Computed values

* C2/c Ta2O5(100) on Fm-3m HfO2(110): r2SCAN+rVV10 W_sep 2.00 J/m^2, smallest cross-interface atomic separation 1.99 Å, interfacial dipole 2.04 eV
* amorphous Hf0.55Nb0.3Ta0.15Ox: r2SCAN+rVV10 (remark: a learned potential made the glass) material density 7.393 g/cm^3, elastic modulus 104 GPa, average number of nearest neighbors per cation 6.04, mean nearest-neighbour bond distance 2.045 Å, energy of formation from the elements -3.32 eV/atom
* Ca2Pd2Ga3 (C2/m): r2SCAN elastic stiffness C46 1.6 GPa
* Ag2NiCoLa6 (#148): r2SCAN principal EFG component Vzz at the La site 7.79 ×10²¹ V/m², EFG asymmetry parameter η at the La site 0.86, La quadrupolar coupling magnitude 38.8 MHz, highest zero-field quadrupole resonance frequency of the La nuclei 7.65 MHz, principal EFG component Vzz at the Co site 0.47 ×10²¹ V/m², EFG asymmetry parameter η at the Co site 0.00
* Au2CaGeSe4 (#23): r2SCAN+rVV10 m*e (∥ layers) 0.39 m0, DOS effective mass md* of the conduction band 0.67 m0, CB effective density of states at room temperature 1.4e+19 cm^-3, energy offset of the second conduction band from the first 1.25 eV, hole effective mass mp* 0.61 m0, intralayer hole effective mass 0.68 m0
* LiCrTe2 (P-6m2): r2SCAN site magnetic moment (max.) 3.32 μB, saturation magnetic polarisation Js 0.00 T, E(lowest non-FM order) − E(FM) -34 meV per magnetic atom; vs experiment: LiCrTe2 (P-3m1): ordered moment = 3.09 μB (for Cr, 1.8 K, neutron powder diffraction)
* Ba2HTeO6 (P1): r2SCAN electron effective mass m* 18.00 m0
* InGa4As5 (I-4m2), neutral As vacancy (site 3 of 3), 30-atom cell: r2SCAN average outward relaxation of the first-neighbor shell around the defect -0.065 Å, maximum host-atom displacement 0.578 Å
* Al2BaO4 (#19): r2SCAN (remark: signs depend on the cell's orientation) frequency-doubling coefficient d14 -0.06 pm/V
* cubic ZnS(110)/SiC(110) [F-43m]: r2SCAN+rVV10 W_sep 1.63 J/m^2, smallest cross-interface atomic separation 1.87 Å, interfacial dipole -0.427 eV
* NbP(001)/triclinic HfZrO4(001) [baddeleyite (001)]: r2SCAN+rVV10 smallest cross-interface atomic separation 2.08 Å
* Ce2RhIr3Si4 (P-4m2): HSE06 calculated energy band gap 0.00 eV
* AlPd6Sr2Si (#12): r2SCAN imaginary part of the interband dielectric function at 0.5 eV 44, imaginary part of the interband dielectric function at 0.75 eV 34, imaginary part of the interband dielectric function at 1 eV 22, imaginary part of the interband dielectric function at 1.25 eV 18, imaginary part of the interband dielectric function at 1.5 eV 17, imaginary part of the interband dielectric function at 2 eV 16
* In_(Ge,Si) at the Ti5Si3(0001)/Si0.5Ge0.5(111) interface, 1.88×10¹⁴ cm⁻²: HSE06 (remark: another sort of site lies lower; an idealized interface; the same calculation in r2SCAN failed its lab check) electron injection barrier at the contact 0.69 eV, hole Schottky barrier height 0.23 eV
* V3GaCoSe8 (#160): r2SCAN and PBEsol+U (remark: signs depend on the cell's orientation) piezoelectric coefficient e15 -0.07 C/m², piezoelectric coefficient e22 -0.02 C/m², piezoelectric coefficient e31 0.01 C/m², piezoelectric coefficient e33 0.11 C/m²
* SnCd2SiP4 (#82), at a temperature of 600 K: r2SCAN cubic anharmonic force as a percentage of the harmonic force at classical thermal displacements 24, 4ph percentage of the scattering rate of heat-carrying modes 21, coherence contribution to lattice thermal conductivity in percent 2